Calculated properties

Task: estimate the PET-MAD-S 1.6+D3(BJ) (machine-learned potential) result for monoclinic ordered In0.5Ga0.5Br3 in C2 (remark: without LO-TO splitting).
Answer: maximum zone-center phonon frequency (no LO-TO splitting) 223 1/cm

Q: What does r2SCAN give for Ti3Mo2Pt in P4/mmm (remark: without LO-TO splitting)?
A: The maximum zone-center phonon frequency (no LO-TO splitting) is 300 1/cm.

Task: estimate the r2SCAN result for orthorhombic FeTe2 (at 1.5 gigapascals) (remark: without LO-TO splitting).
Answer: maximum zone-center phonon frequency (no LO-TO splitting) 276 1/cm

Q: What does HSE06 give for Sr2PdZnN in P4/mmm (remark: without LO-TO splitting)?
A: The maximum zone-center phonon frequency (no LO-TO splitting) is 612 1/cm.

Q: What does PBEsol give for cubic SrAg2In in F-43m (remark: without LO-TO splitting)?
A: The maximum zone-center phonon frequency (no LO-TO splitting) is 159 1/cm.

Q: What does PBEsol give for monoclinic VTaGe4 in C2/m (at 10 gigapascals) (remark: without LO-TO splitting)?
A: The maximum zone-center phonon frequency (no LO-TO splitting) is 281 1/cm.

Task: estimate the PBEsol result for Ti2TaCd in Fm-3m (remark: without LO-TO splitting).
Answer: maximum zone-center phonon frequency (no LO-TO splitting) 230 1/cm

Task: estimate the r²SCAN+rVV10 result for LiAlH4 in I41/a (remark: without LO-TO splitting).
Answer: maximum zone-center phonon frequency (no LO-TO splitting) 1789 1/cm
In the lab, LiAlH4 (alpha, monoclinic, P21/c) shows a highest zone-centre phonon of 1829 cm⁻¹ (powder, 300 K, Raman spectroscopy).

Task: estimate the r2SCAN result for Li2O2 in C2/m (remark: without LO-TO splitting).
Answer: maximum zone-center phonon frequency (no LO-TO splitting) 879 1/cm
When Li2O2 (P63/mmc) is measured, the highest zone-centre phonon is 790 cm⁻¹ (powder, Raman).

Q: What does r2SCAN give for orthorhombic ordered Sn0.125Ge0.625Si0.25 in Pmm2 (remark: without LO-TO splitting)?
A: The maximum zone-center phonon frequency (no LO-TO splitting) is 396 1/cm.

Q: What does PBEsol give for monoclinic ordered AlP0.6As0.4 in C2 (in the Ga5P3As2 lattice) (remark: without LO-TO splitting)?
A: The maximum zone-center phonon frequency (no LO-TO splitting) is 435 1/cm.

Q: What does r2SCAN give for tetragonal AgCu2InF8 in I-4 (remark: has imaginary modes; without LO-TO splitting)?
A: The maximum zone-center phonon frequency (no LO-TO splitting) is 529 1/cm.

Q: What does PET-MAD-S 1.6 (machine-learned potential) give for Hf2TiMoSi2 in P21/m (remark: without LO-TO splitting)?
A: The maximum zone-center phonon frequency (no LO-TO splitting) is 384 1/cm.

Q: What does HSE06 give for tetragonal Ti3ReAu2 in P4/mmm (remark: without LO-TO splitting)?
A: The maximum zone-center phonon frequency (no LO-TO splitting) is 309 1/cm.

Task: estimate the PBEsol result for trigonal Sn2CdS2Se in P3m1 (remark: without LO-TO splitting).
Answer: maximum zone-center phonon frequency (no LO-TO splitting) 223 1/cm

Q: What does PBEsol give for trigonal Tl2SnSTe2 in P3m1 (remark: without LO-TO splitting)?
A: The maximum zone-center phonon frequency (no LO-TO splitting) is 159 1/cm.

Q: What does r2SCAN give for trigonal Ba3In2MoO9 in P-3m1 (remark: without LO-TO splitting)?
A: The maximum zone-center phonon frequency (no LO-TO splitting) is 789 1/cm.

Q: What does r²SCAN+U give for rhombohedral NiMoF6 in R-3 (remark: without LO-TO splitting)?
A: The maximum zone-center phonon frequency (no LO-TO splitting) is 637 1/cm.

Q: What does rev-vdW-DF2 give for antiperovskite Y3TlC (remark: without LO-TO splitting)?
A: The maximum zone-center phonon frequency (no LO-TO splitting) is 299 1/cm.

Q: What does r2SCAN give for cubic PdIn6Ga2O8 in Fm-3m (remark: without LO-TO splitting)?
A: The maximum zone-center phonon frequency (no LO-TO splitting) is 629 1/cm.

Task: estimate the r2SCAN result for monoclinic K3VO3S in P21/m (remark: without LO-TO splitting).
Answer: maximum zone-center phonon frequency (no LO-TO splitting) 878 1/cm

Q: What does r²SCANh give for tetragonal CsLu(O2)2 in I41/a (remark: without LO-TO splitting)?
A: The maximum zone-center phonon frequency (no LO-TO splitting) is 869 1/cm.

Task: estimate the r2SCAN result for AuGeP in C2 (remark: without LO-TO splitting).
Answer: maximum zone-center phonon frequency (no LO-TO splitting) 431 1/cm

Q: What does PBEsol give for rhombohedral AlZn3 in R-3m (-3% isotropic strain within the (0001) plane) (remark: without LO-TO splitting)?
A: The maximum zone-center phonon frequency (no LO-TO splitting) is 262 1/cm.